Calculated properties

1. cubic ordered In0.875Al0.125As (F-43m): r2SCAN+rVV10 atomic volume 27.4 Å³ per atom
2. monoclinic SrPt4As6 (C2/c): DFT (r2SCAN) atomic volume 19.8 Å³ per atom
3. triclinic Gd12Al12O35 (P1): DFT (r2SCAN) atomic volume 10.5 Å³ per atom
4. monoclinic Sc3N (C2/m): DFT (r2SCAN) atomic volume 18.3 Å³ per atom
5. monoclinic Si (C2/m): DFT (r2SCAN) atomic volume 20.9 Å³ per atom; vs observed: Si (Fd-3m): volume 20.02 Å³/atom (diffraction)
6. ScYN2 (Pmm2): DFT-PBEsol atomic volume 12.8 Å³ per atom
7. tetragonal LiLa2AuO2Te2 (P-4m2), (001) in-plane biaxial strain of +1.5%: MS-B86bl atomic volume 22.0 Å³ per atom
8. ZnI2 (P-3m1): r2SCAN+rVV10 atomic volume 31.8 Å³ per atom
9. tetragonal MnOsAl (P4/nmm): DFT-PBEsol atomic volume 12.4 Å³ per atom
10. tetragonal Ru2RhAl3 (P4/mmm): DFT (r2SCAN) atomic volume 13.2 Å³ per atom
11. tetragonal Zr4CoAu (P4/mcc): DFT (r2SCAN) atomic volume 19.8 Å³ per atom
12. tetragonal VNi5Al4 (P4/mmm): DFT (r2SCAN) atomic volume 11.8 Å³ per atom
13. orthorhombic BaPdS2 (Cmcm): DFT (r2SCAN) atomic volume 25.9 Å³ per atom
14. orthorhombic CaTeO3 (Pca21): r2SCAN+rVV10 atomic volume 16.8 Å³ per atom; vs observed: CaTeO3 (P-1): volume 16.41 Å³/atom (200 K, diffraction)
15. triclinic NiTiSiO5 (P-1): r2SCAN+U atomic volume 10.5 Å³ per atom
16. tetragonal Pd4PtAg4 (I4/mmm), ε_[001] = -2%, uniaxial: EAM (force field) atomic volume 15.5 Å³ per atom
17. rhombohedral LaScP2 (R-3m): DFT (r2SCAN) atomic volume 23.1 Å³ per atom
18. TiHfGa6 (P4/mmm): SOGGA atomic volume 15.7 Å³ per atom
19. triclinic CaAuF5 (P-1), (001) in-plane biaxial strain of +0.5%: SevenNet-l3i5 (machine-learned potential) atomic volume 18.4 Å³ per atom
20. tetragonal ordered Mg0.5Cd0.5PtIn (P-4m2): BEEF-vdW atomic volume 22.7 Å³ per atom
21. orthorhombic Sr2Cu3O5 (Immm): MACE-MPA-0 (machine-learned potential) atomic volume 12.7 Å³ per atom
22. monoclinic Ag5Te2Se (C2/c): r2SCAN+rVV10 atomic volume 25.2 Å³ per atom
23. AgZn2GaTe4 (I-42m): r2SCAN+rVV10 atomic volume 29.1 Å³ per atom
24. monoclinic Ca6As2S3 (C2/m): r2SCAN+rVV10 atomic volume 27.1 Å³ per atom
25. orthorhombic Mg2La3Sn (Cmmm), ε_[010] = +2.4%, uniaxial: DFT (r2SCAN) atomic volume 31.4 Å³ per atom
26. cubic HfMoBe4 (F-43m): DFT (r2SCAN) atomic volume 11.6 Å³ per atom
27. tetragonal ZrNbN2 (P4/mmm): HSE12s atomic volume 11.1 Å³ per atom
28. LaAg2Sn2 (P21/m): DFT (r2SCAN) atomic volume 24.7 Å³ per atom
29. orthorhombic CaTaO2N (Pmc21): HSE06+D3 atomic volume 11.9 Å³ per atom
30. rhombohedral ordered Mg0.5Zn0.5In (R-3m): DFT-PBEsol atomic volume 21.5 Å³ per atom
31. Sc4Co2CuGa (R-3m): DFT (r2SCAN) atomic volume 16.9 Å³ per atom
32. orthorhombic ZrTi2MoZn2 (Cmmm), ε_[001] = -3%, uniaxial: MACE-MPA-0 (machine-learned potential) atomic volume 16.7 Å³ per atom